1. iron cobalt boride (FeCoB₂) (No. 59): r²SCAN atomic volume 7.9 Å^3/atom
2. ordered KTa₀.₅Nb₀.₅O₃ (No. 160), 1/1 superlattice: r²SCAN atomic volume 12.9 Å^3/atom
3. Cs₂AlTe₃O₁₂ (No. 166): r²SCAN atomic volume 14.2 Å^3/atom
4. Cm₂Ni₂Cu (No. 71): r²SCAN atomic volume 18.0 Å^3/atom
5. LiAgNp₂O₂Te₂ (No. 115): r²SCAN atomic volume 21.0 Å^3/atom
6. In4AlPAs4 (Cm): r²SCAN atomic volume 26.6 Å^3/atom
7. Ba₃Ho₂Cu₂PtO₁₀ (No. 12): r2SCAN+U atomic volume 14.3 Å^3/atom
8. Hf6PtAl2 (P-62m): SevenNet-l3i5 (machine-learned potential) atomic volume 20.4 Å^3/atom
9. lanthanum silver oxide (La₂AgO) (No. 63): r²SCAN atomic volume 22.6 Å^3/atom
10. Pd8PtGe2 (C2/m): r²SCAN atomic volume 15.0 Å^3/atom
11. Fe-Co-Ga compound Fe₃Co₄Ga (No. 123): PBEsol atomic volume 11.1 Å^3/atom
12. Ag₂Al₄AsPS₄ (No. 26): r²SCAN atomic volume 21.4 Å^3/atom
13. strontium magnesium silicide (SrMg₃Si₃) (No. 63): r²SCAN atomic volume 22.0 Å^3/atom
14. scandium zirconium oxide (Sc₂ZrO) (No. 65): HSE06 atomic volume 17.7 Å^3/atom
15. Cd₃BeS₂Te₂ (No. 6): PBEsol atomic volume 26.2 Å^3/atom
16. C₁₄H₁₄CuN₄O₈ (No. 2): r2SCAN+rVV10 atomic volume 8.8 Å^3/atom [observed: volume 9.10 Å³/atom (130 K, diffraction)]